First-principles data

Q: What does r²SCAN+D3(BJ) give for K2InBr5 (space group C2)?
A: The direction-averaged optical dielectric constant is 2.605 and the mean long-wavelength refractive index is 1.614.

Task: estimate the r²SCAN+rVV10 result for amorphous Si94Ca6 oxynitride with 80% N (remark: a learned potential made the glass; this method failed its lab check; its conductivities tend to be low).
Answer: κ_AF at 100 K 0.472 W m⁻¹ K⁻¹, κ_AF at 150 K 0.765 W m⁻¹ K⁻¹, κ_AF at 200 K 0.992 W m⁻¹ K⁻¹, κ_AF at 250 K 1.16 W m⁻¹ K⁻¹, κ_AF at 400 K 1.47 W m⁻¹ K⁻¹ and κ_AF at 500 K 1.58 W m⁻¹ K⁻¹

Q: What does r²SCAN with spin–orbit coupling give for BiSnBS4 (space group P21, #4)?
A: The Seebeck coefficient at zero doping and T = 900 K is 150 μV K⁻¹.

Q: What does DFT-r2SCAN give for D022 HfGa3 (101) (top layer Ga, then Ga and Hf)?
A: The WF is 4.42 eV.

Q: What does DFT-r2SCAN give for BaPdAuIn (space group R3m)?
A: The width of the hyperbolic frequency range is 0.00 eV and the mean imaginary part of the interband dielectric function from 800 to 2500 nm is 23.

Task: estimate the HSE06+D3 result for CeCoIn5 (space group P4/mmm, #123).
Answer: mean atomic volume 22.4 Å³ per atom
Measurements on it find a volume of 22.80 Å³/atom (diffraction).

Q: What does DFT-r2SCAN give for SiNCl (space group Pca21, #29)?
A: The magnetic moment is 0.00 μB/atom.

Task: estimate the DFT-r2SCAN result for K2ZrO3 (space group Pnma, #62).
Answer: G 25 GPa and elastic modulus (E) 64 GPa

Q: What does HSEsol give for YCr2AlO6 (space group R3, #146)?
A: The lowest optical phonon frequency at Γ (imaginary shown as negative) is 174.4 1/cm.

Task: estimate the PET-MAD-S 1.6 (machine-learned potential) result for Be8HfZr3 (space group Fmmm, #69).
Answer: mean atomic volume 13.5 Å³ per atom

Task: estimate the DFT-r2SCAN result for NbSb3O8 (space group Pc, #7).
Answer: Nb 4d orbital occupancy per atom 2.5, centroid of the occupied Nb 4d PDOS (E_VBM = 0) -4.12 eV, Sb 5s orbital occupancy per atom 1.3, centroid of the occupied Sb 5s PDOS (E_VBM = 0) -6.38 eV, Sb 5p orbital occupancy per atom 1.3 and centroid of the occupied Sb 5p PDOS (E_VBM = 0) -4.13 eV

Q: What does DFT-r2SCAN give for PtAu14Sn (space group Amm2, #38)?
A: The minimum Au–Au interatomic distance is 2.85 Å and the Pt–Sn nearest-neighbor distance is 2.87 Å.